Computed values

## BaCl8Li2Pt (space group #2)
r2SCAN+rVV10 results
E_form: -1.71 eV/atom

## AlFe8 (space group #139)
r2SCAN meta-GGA results
lowest zone-center optical phonon frequency (negative if imaginary): 109.9 1/cm

## C2InOTi4 (space group #187)
HISS results
volume: 12.1 Å³/atom

## HfO2 (space group #61), mobile electrons
HSE06 + SOC results
peak τ-scaled power factor σS²/τ at 300 K: 4.8 ×10¹⁰ W/(m K² s)
peak τ-scaled power factor σS²/τ at 600 K: 14 ×10¹⁰ W/(m K² s)

## BiCa2O4 (space group #55)
r2SCAN meta-GGA results
real part of the dielectric function at 633 nm: 4.5
ε2 at 633 nm: 0.05

## AsRuSb (space group #31), evaluated at temperature T = 300 K
r2SCAN meta-GGA results
50% thermal conductivity accumulation frequency at 100 nm grain size: 116 1/cm
90% thermal conductivity accumulation frequency at 100 nm grain size: 189 1/cm

## Ir3Mn (space group #139)
r2SCAN meta-GGA results
bare intraband plasma frequency ħω_p: 5.24 eV
minimum principal-axis bare plasma energy ħω_p,min: 3.61 eV
−Re(ε)/Im(ε) at a wavelength of 633 nm: 0.07
solar absorptance at zero transmittance: 30 %
visible light transmittance of a 10 nm film: 10 %
hyperbolic bandwidth: 0.00 eV

## B2F8Zn (space group #12)
r2SCAN meta-GGA results
non-SOC r2SCAN band gap: 7.29 eV

## CsSe2TeTl (space group #12)
MACE-MPA-0+D3(BJ) (machine-learned potential) results
volume: 36.6 Å³/atom

## C12H12AgN3O5 (space group #2)
r2SCAN+rVV10 results
elastic stiffness constant C24: -0.9 GPa
elastic stiffness constant C25: -0.2 GPa
elastic stiffness constant C26: 2.1 GPa
elastic stiffness constant C34: 4.9 GPa
elastic stiffness constant C35: -2.9 GPa
elastic stiffness constant C36: -6.3 GPa

## Cl2Cu5PSe4 (space group #38)
r2SCAN meta-GGA results
convex hull distance ΔE_hull: 57 meV per atom
cohesive energy per atom: 3.25 eV/atom
calculated density: 5.27 g/cm^3

## FeHfRhZr (space group #216)
r2SCAN meta-GGA results
volume: 16.9 Å³/atom

## Cs4P2PtS8 (space group #2)
r2SCAN+rVV10 results
Pugh's ratio B/G: 1.87
vl: 2.65 km s⁻¹
transverse acoustic velocity: 1.48 km s⁻¹
mean sound velocity vm: 1.65 km s⁻¹
θ_Debye: 158 K
glass limit of κ_lat: 0.32 W/m·K

## BrCaO, ultrathin sheet
AM05 results
VBM depth below vacuum: 7.40 eV

## ILaO9V2 (space group #57), O-site vacancy, 4d site at (0.48, 1.0, 0.25), in equilibrium with the decomposition phases
r2SCAN with HSE06 band edges results
formation energy with the Fermi level at midgap: 1.75 eV

## Cl8Hg2MnRb (space group #2)
HSE06 hybrid DFT results
maximum absolute local magnetic moment on Mn (atomic-sphere integration): 3.71 Bohr magnetons

## La3Ga2Sn3 (space group Cmcm)
r2SCAN meta-GGA results
average atomic basin volume of lanthanum from Bader analysis: 24.7 Å³
average atomic basin volume of gallium from Bader analysis: 25.7 Å³
average atomic basin volume of tin from Bader analysis: 31.4 Å³

## Ag2CeI8 (space group #12)
r2SCAN+rVV10 results
convex hull distance ΔE_hull: 59 meV per atom
cohesive energy per atom: 2.67 eV/atom
calculated density: 4.97 g/cm^3
formation energy with SOC: -0.640 eV/atom

## CaCeFO5Pa (space group #8)
HSE06 hybrid DFT results
computed minimum direct band gap: 3.80 eV

## Cl3Re3Te8 (space group #18)
r2SCAN+rVV10 results
average atomic basin volume of rhenium from Bader analysis: 16.0 Å³
average atomic basin volume of tellurium from Bader analysis: 33.0 Å³
average atomic basin volume of chlorine from Bader analysis: 32.5 Å³

## O7Sr2V2 (110) surface (space group #12), 11.8 Å thick
HISS+SOC results
computed bandgap: 5.88 eV
measured: bulk O7Sr2V2 (P-1): band gap 2.97 eV (powder, UV-visible absorption edge)

## CaSn12Sr3 (space group #123)
r2SCAN meta-GGA results
incompressibility: 46 GPa

## Cr3Pt (space group Pm-3m)
HSE06 hybrid DFT results
remark: doubtful: it includes the strain energy of another functional's geometry
E_form: 0.92 eV/atom

## cubic CNb
linear response in r2SCAN results
λ: 1.00
measured: electron–phonon coupling constant 0.72